First-principles data

## amorphous Si86C14 at 2.312 g/cm³
r2SCAN+rVV10 results
remark: a learned potential made the glass
Young's modulus: 127.114 GPa
mean bond length: 2.259 Å
formation energy: 0.285 eV/atom
pressure: -3.950 GPa

## BaYAgSe3 in Cmcm, No. 63, self-localized electron
r2SCAN+rVV10 results
remark: no self-trapped carrier was found
trapping energy: 0.00 eV

## Sc2Hf5Nb3C10 in R-3m, No. 166, pH: 7
a Pourbaix diagram (r2SCAN, with tabulated energies of ions and oxides) results
driving force to decompose in water at pH 7 and 1.23 V: 6.47 eV per atom
share of its atoms other than O and H that dissolve or leave as gas at pH 7 and 1.23 V: 50 %
volume of the solids with oxygen that it turns into at pH 7 and 1.23 V, over its own: 1.5

## Cs2Al2As2O7 in Imm2, No. 44
r2SCAN shifted to the HSE06 gap results
onset of direct absorption at 1 per μm: 5.25 eV
computed onset above band gap: 0.40 eV
onset of direct absorption at 10 per μm: 5.61 eV
direct absorption at 589 nm: 0.00 per μm
efficiency of an ideal solar cell 0.5 μm thick by direct absorption: 0.0 %

## MgTe in R-3m, No. 166
LDA results
mean electron effective mass: 0.17 electron masses

## Ti5RuRh4 in P4/mmm, No. 123
r2SCAN results
nearest neighbours (Ti–Rh): 2.67 Å
nearest neighbours (Ti–Ru): 2.67 Å

## Mn4C in Pm-3m, No. 221
r2SCAN results
lattice constant a: 3.937 Å
lab value: a = 3.873 Å (X-ray powder diffraction)

## Sr2P2TeO9 in P-1, No. 2, at 300 K
r2SCAN results
lattice thermal conductivity: 1.4 W/(m K)
isotopically pure lattice thermal conductivity: 1.4 W/(m K)
lattice thermal conductivity in 100 nm grains: 1.3 W/(m K)
lattice thermal diffusivity: 0.68 mm²/s
isochoric heat capacity: 2.10 MJ/(m³ K)
heat capacity weighted anharmonic linewidth percent of frequency: 3.5